DFT results

monoclinic RbPO3 (space group P2_1/c); HSE06; calculated smallest valence-to-conduction band separation at the same k-point 7.30 eV
tetragonal AlAs (space group P4_2/mnm); HSE06; calculated smallest valence-to-conduction band separation at the same k-point 2.25 eV [experimental value: AlAs (F-43m): smallest direct gap 3.1 eV]
pyrochlore Cd2Ta2O7; HSE06; calculated smallest valence-to-conduction band separation at the same k-point 4.11 eV; theoretical density 8.27 g/cm³; energy above the convex hull of competing phases -24 meV/atom
triclinic Tl2PbFeBr6 (space group P-1); HSE06; calculated smallest valence-to-conduction band separation at the same k-point 3.50 eV; calculated E_g^SOC 3.22 eV
double perovskite Ca2TiSiO6; GW (G0W0@r2SCAN); calculated smallest valence-to-conduction band separation at the same k-point 4.71 eV; VBM quasiparticle weight Z 0.76; quasiparticle residue at the bottom of the conduction band 0.75
NpGeI6 (space group C2/m); r2SCAN+rVV10; calculated smallest valence-to-conduction band separation at the same k-point 0.89 eV; calculated E_g^SOC 0.79 eV
orthorhombic RbNdMnTe3 (space group Cmcm); HSE06 (remark: 4f levels left out); calculated smallest valence-to-conduction band separation at the same k-point 2.22 eV; calculated E_g^SOC 1.88 eV
tetragonal NaTl2NbSe4 (space group I-4); HSE06; calculated smallest valence-to-conduction band separation at the same k-point 2.50 eV; calculated E_g^SOC 2.34 eV; calculated direct gap E_g,dir with spin-orbit coupling included 2.43 eV
monoclinic Ga2S3 (space group C2/m); HSE06; calculated smallest valence-to-conduction band separation at the same k-point 2.50 eV; calculated E_g^SOC 2.33 eV [experimental value: Ga2S3 (Cc): band gap 3.2 eV; Ga2S3 (monoclinic, Cc): band gap 3.05 eV (single crystal, 300 K, thermoreflectance)]
triclinic C8H12BrNO3 (space group P1); HSE06; calculated smallest valence-to-conduction band separation at the same k-point 4.55 eV; calculated E_g^SOC 4.54 eV
triclinic Li2FeV(PO4)2(OH)2 (space group P-1); HSE06; calculated smallest valence-to-conduction band separation at the same k-point 2.72 eV
triclinic C12H9ClN2O2Ru (space group P-1); HSE06; calculated smallest valence-to-conduction band separation at the same k-point 3.54 eV; calculated E_g^SOC 3.46 eV
cubic double perovskite Sr2CrTaO6; HSE06; calculated smallest valence-to-conduction band separation at the same k-point 4.12 eV; calculated E_g^SOC 3.79 eV
tetragonal SnSe (space group I4/m); HSE06; calculated smallest valence-to-conduction band separation at the same k-point 1.71 eV; calculated E_g^SOC 1.29 eV; calculated direct gap E_g,dir with spin-orbit coupling included 1.57 eV [experimental value: SnSe (orthorhombic (GeS-type, Pnma)): smallest direct gap 1.07 eV (single crystal, 20 K, photoreflectance); SnSe (orthorhombic, Pnma): band gap 0.9 eV]
orthorhombic SnB4S7 (space group Pmn2_1); HSE06; calculated smallest valence-to-conduction band separation at the same k-point 3.16 eV; calculated E_g^SOC 2.96 eV; calculated direct gap E_g,dir with spin-orbit coupling included 3.14 eV
tetragonal Zn5O4S (space group I-4); HSE06; calculated smallest valence-to-conduction band separation at the same k-point 2.50 eV